DFT results

Task: estimate the r²SCAN result for Y$_3$ZnSn$_2$ [Pnma].
Answer: average volume per atom 26.4 Å³/atom

Q: What does r2SCAN+rVV10 give for the CuPd(110)/La$_2$SiO$_5$(100) interface (remark: this method failed a lab check: a work of adhesion's change between two substrates)?
A: The W$_{sep}$ is 1.14 J/m², the work of adhesion (limited to the metal's work of cohesion) is 1.14 J/m² and the Young–Dupré contact angle is 115 degrees.

Task: estimate the MS2 result for a (11-20) slab of LiBr (about 8 Å thick, with Cl for the outermost Br).
Answer: ionization potential 7.52 eV

Q: What does r²SCAN give for Sr3Al2Si2 [Immm]?
A: The volumetric mass density is 3.16 g/cc, the energy relative to the most stable decomposition products is -42 meV atom⁻¹, the cohesive energy is 3.61 eV/atom and the DOS at E$_F$ is 0.27 per eV per atom.

Task: estimate the r²SCAN result for CeGa$_2$ [P6/mmm].
Answer: magnetization 0.18 T
Experiment gives it a saturation moment per atom of 0.4667 μB.

Task: estimate the r²SCAN result for substitutional S on the As site at the In$_{0.5}$Al$_{0.5}$As/In$_{0.5}$Ga$_{0.5}$As(001) interface (1.44×10¹⁴ per cm²).
Answer: E(solute at interface) − E(solute in bulk In$_{0.5}$Ga$_{0.5}$As) 0.02 eV, E(solute at interface) − E(solute in bulk In$_{0.5}$Al$_{0.5}$As) -0.06 eV and impurity energy difference (In$_{0.5}$Al$_{0.5}$As bulk minus In$_{0.5}$Ga$_{0.5}$As bulk) 0.08 eV

Task: estimate the r2SCAN+rVV10 result for BaMg$_2$S$_3$ [Cmcm].
Answer: computed VBM–CBM gap 2.65 eV

Task: estimate the r²SCAN result for V2FePt [P4/mmm].
Answer: real relative permittivity (n² − k²) at 633 nm -0.16 and imaginary part of the relative permittivity at 633 nm 24

Task: estimate the r2SCAN+rVV10 with HSE06 band edges result for Pmc21 AlInN2(100) [wurtzite (11-20)] on P-43m Cu3TaTe4(110).
Answer: VBO (AlInN$_2$ relative to Cu$_3$TaTe$_4$) -1.11 eV and CBO (AlInN$_2$ relative to Cu$_3$TaTe$_4$) -0.23 eV

Task: estimate the AM05 result for Pt8Sb [C2/m].
Answer: density of states N(E) averaged over approximately E$_F$ ± 0.4 eV 0.957 states/eV per atom

Task: estimate the r2SCAN+rVV10 with HSE06 band edges result for a Co$_2$Si(001) [Pnma] contact to GaBO$_3$(10-14) [R-3c] (remark: this method failed a lab check: a barrier's change between two metals on one substrate).
Answer: Φ$_{Bn}$ 2.12 eV and Φ$_{Bp}$ 4.18 eV

Q: What does PBEsol give for Pt$_2$Si [I4/mmm] (+1.2% biaxial strain in the (100) plane)?
A: The softest optical mode frequency at q = 0 (negative if unstable) is 129.0 1/cm.

Task: estimate the r²SCAN result for Ca$_2$Au$_5$Ga$_4$ [Fmmm].
Answer: ε$_2$ at 3 eV excluding the intraband (Drude) term 8.3 and ε$_2$ at 5 eV excluding the intraband (Drude) term 5.6

Task: estimate the r²SCAN result for LaNiZn$_2$ [Cmcm].
Answer: 5d-projected local density of states at the Fermi level per eV per lanthanum atom 0.63, 4f-projected local density of states at the Fermi level per eV per lanthanum atom 0.092, 3d-projected local density of states at the Fermi level per eV per nickel atom 0.32 and 3d-projected local density of states at the Fermi level per eV per zinc atom 0.009

Task: estimate the r2SCAN+rVV10 result for Ba$_6$Pd$_2$HBr$_3$ [C2/m].
Answer: distance between the nearest barium and hydrogen atoms 3.04 Å, distance between the nearest barium and palladium atoms 3.11 Å and distance between the nearest barium and bromine atoms 3.45 Å

Task: estimate the r2SCAN+rVV10 result for Cu$_2$GaTe$_3$(010) [Imm2].
Answer: work function Φ 5.15 eV

Task: estimate the r²SCAN result for ordered Hf$_{0.5}$Zr$_{0.5}$N [P6$_3$/mmc].
Answer: modulus of rigidity (G) 189 GPa and E-modulus 457 GPa

Q: What does r²SCAN give for Fe substituting for V in VCo3 [Pm-3m] (1 in 8) (remark: doubtful: the cells may be in different spin or electronic states, so their differences needn't come from the stated change)?
A: The substitution energy E$_{sub}$ is -1.07 eV.

Q: What does r²SCAN give for Hf$_2$Rh$_3$Pt$_3$ [Pmmm]?
A: The K$_0$ is 249 GPa.

Task: estimate the r²SCAN result for La$_4$Sn$_2$P [C2/m].
Answer: C$_{44}$ 40.1 GPa, C$_{55}$ 25.7 GPa, C$_{66}$ 39.0 GPa, C$_{15}$ 4.1 GPa, C$_{25}$ 0.9 GPa and C$_{35}$ -2.6 GPa

Task: estimate the HSE06 result for F on S's site in InSb2S4Cl [C2/m] (site 4i at 0.29 0 0.65).
Answer: (+1/−1) thermodynamic transition level above the valence band edge 2.00 eV and (+1/−1) thermodynamic transition level below the conduction band edge 0.20 eV

Task: estimate the r2SCAN+U result for Sr$_3$ScCrO$_6$ [R-3c].
Answer: root-mean-square displacement of strontium along the c axis at 298 K 0.073 Å, 298 K rms displacement ⟨u_⊥c²⟩^(1/2) of strontium atoms 0.071 Å, root-mean-square displacement of scandium along the c axis at 298 K 0.058 Å, 298 K rms displacement ⟨u_⊥c²⟩^(1/2) of scandium atoms 0.064 Å, root-mean-square displacement of chromium along the c axis at 298 K 0.054 Å and 298 K rms displacement ⟨u_⊥c²⟩^(1/2) of chromium atoms 0.059 Å

Task: estimate the SevenNet-0 (machine-learned potential) result for Hg2SnGeAs4 [I-42m].
Answer: ΔE$_f$ 0.00 eV/atom

Task: estimate the PBEsol result for LaYCo [Immm] (-0.8% uniaxial strain along [100]).
Answer: average volume per atom 24.5 Å³/atom